revPBE predicts that orthorhombic LiNiPO$_{4}$ in Pnma, No. 62 has a volume per atom of 10.4 Å^3/atom. As measured, LiNiPO4 (Pnma) has a volume of 9.81 Å³/atom (diffraction).
r2SCAN gives SrMnWO6 in P312 a calculated band gap E$_{g}$ of 2.48 eV.
HSE06 with spin–orbit coupling predicts that electrons in orthorhombic SrBiO$_{2}$I in Cmcm, No. 63 has a S (300 K, doping 1e+18 cm⁻³) of -579 μV K⁻¹, a S (300 K, doping 1e+19 cm⁻³) of -381 μV K⁻¹, a S (300 K, doping 1e+20 cm⁻³) of -185 μV K⁻¹ and a S (300 K, doping 1e+21 cm⁻³) of -34 μV K⁻¹.
r2SCAN predicts that cubic ScNiRuGa in F-43m, No. 216 has a calculated band gap E$_{g}$ of 0.00 eV.
r²SCAN+rVV10 gives MgPSe3 on GaTe an interlayer adhesion energy of 11.64 meV/Å^2, an interface spacing of 3.69 Å and an interface dipole Δ of -0.04 eV.
r2SCAN gives tetragonal La$_{2}$PdAu$_{3}$Ga$_{4}$ in P-4m2, No. 115 a single-crystal elastic constant C11 of 155 GPa, a single-crystal elastic constant C12 of 58.4 GPa, a single-crystal elastic constant C13 of 91.5 GPa, a single-crystal elastic constant C33 of 134 GPa, a single-crystal elastic constant C44 of 37.0 GPa and a single-crystal elastic constant C66 of 22.5 GPa.
LDA gives orthorhombic Mo$_{2}$RhAl in Pmmm, No. 47 a mean density of states in a window of roughly ±0.2 eV centred on E$_{F}$ of 0.579 states/eV per atom and a Fermi-surface average of v$_{F}$ of 4.274 10⁵ m/s.
r2SCAN gives monoclinic Fe$_4$Mn$_8$Y in Cm a ρ of 6.72 g/cm3, a signed distance to the hull of all other phases (positive above) of 66 meV per atom, an E$_{coh}$ per atom of 3.71 eV atom⁻¹ and a DOS(E$_{F}$) of 0.72 per eV per atom.